Compound	Symmetry	Method	Result	measured
Br3H2ISc2	#156	HSE06+BSE	589 nm refractive index with excitonic contributions included 2.618	-
CuLaO3	#62	r²SCAN+U	atomic volume 12.8 Å³/atom	CuLaO3 (P4/mmm): volume 11.59 Å³/atom (diffraction)
As4Bi3Sb	#221	r²SCAN+rVV10	small-sphere absorption in water over the 400–700 nm range 2.2 μm²/μm³; small-sphere absorption in water over the 700–1350 nm range 0.57 μm²/μm³	-
GeLa2PPd2	#187	r2SCAN	⟨ε2^inter⟩ (800–2500 nm) 22	-